Computed values

Compound, Space group, Case, measured, Method, Remark, Result
triclinic C13H14N4O4, "P-1, no. 2", -, -, r²SCAN+rVV10, -, average volume per atom 9.0 Å3/atom
trigonal Cu2Mn2Sb4Sr3, "P-3m1, no. 164", -, -, r²SCAN+rVV10, -, distance to the convex hull 1 meV per atom; cohesive energy Ec 3.68 eV per atom; density ρ 5.61 g cm⁻³; formation energy per atom including spin-orbit coupling -0.752 eV per atom
hexagonal AlNiP, "P6_3/mmc, no. 194", -, -, SevenNet-l3i5 (machine-learned potential), -, average volume per atom 13.3 Å3/atom
monoclinic O5PdTe2, "C2/c, no. 15", at 300 kelvin, -, r²SCAN+rVV10, -, cubic-to-harmonic force ratio in percent at classical thermal displacements 16; 100 × τ_4ph⁻¹/τ_total⁻¹ for heat-carrying modes 7; percentage of κ_lat carried by phonon coherences 10
tetragonal B2HfRu5Zr2, "P4/mbm, no. 127", -, -, r²SCAN, -, bare conduction-electron plasma energy Ep 3.40 eV; minimum unscreened ħω_p over polarizations 3.34 eV; first (lowest) plasmon energy 22.26 eV; percentage of solar radiation absorbed by an opaque slab 47 %; visible light transmittance of a 10 nm film 18 %; hyperbolic window width 0.00 eV
Ti6PdSn2, P-62m, -, -, r²SCAN, "With all its spins parallel, the crystal lies 29 meV per spin above this order in r2SCAN, which is far less than in the model. So its spins don't follow the model, and none of these values can be relied on", ΘCW -426 K
C22H24N2NiO8, P-1, -, -, r²SCAN+rVV10, -, K0 27 GPa
tetragonal AgGaSe4Zn2, "I-42m, no. 121", Se vacancy, -, HSE06, -, charge-state transition level (2+/0) referenced to the VBM 0.87 eV; charge-state transition level (2+/0) under the CBM 0.96 eV
o-O5P2, -, "Cl dopant on an O site, at (0.08, 0.31, 0.02) on the 16b Wyckoff position", -, HSE06, -, charge-state transition level (+/-) referenced to the VBM 4.66 eV; charge-state transition level (+/-) under the CBM 2.96 eV
Ba3InS4Cl, I4/mcm, -, "a = 8.361, c = 14.381 Å (296 K, diffraction)", PBEsol, -, unit-cell edge length a 8.254 angstrom; lattice parameter c 14.326 angstrom
GaAlPAs, Pmm2, +2.25% biaxial strain in the (100) plane, -, PBEsol, -, average volume per atom 22.2 Å3/atom
Rb3Ag3Sb2, R-3m, -, -, PET-OMat-S+D3(BJ) (machine-learned potential), -, ΔHf -0.27 eV per atom
monoclinic LuNiO3, -, -, -, r²SCAN+U, -, net magnetic moment μ 0.20 μB per atom
tetragonal CaCu2GaS4, "I-42m, no. 121", -, -, HSE06, -, largest sphere-integrated Cu moment magnitude 0.22 μB
rhombohedral AcCo3F12K2, "R-3, no. 148", -, -, r²SCAN+U, -, Co–F nearest-neighbor distance 1.95 angstrom; Ac–F nearest-neighbor distance 2.56 angstrom; K–F nearest-neighbor distance 2.57 angstrom
orthorhombic B2Ni2Sr, "Cmcm, no. 63", -, -, r²SCAN, -, elastic constant C11 321 GPa; elastic constant C12 90.2 GPa; elastic constant C13 1.2 GPa; elastic constant C22 292 GPa; elastic constant C23 -2.2 GPa; elastic constant C33 156 GPa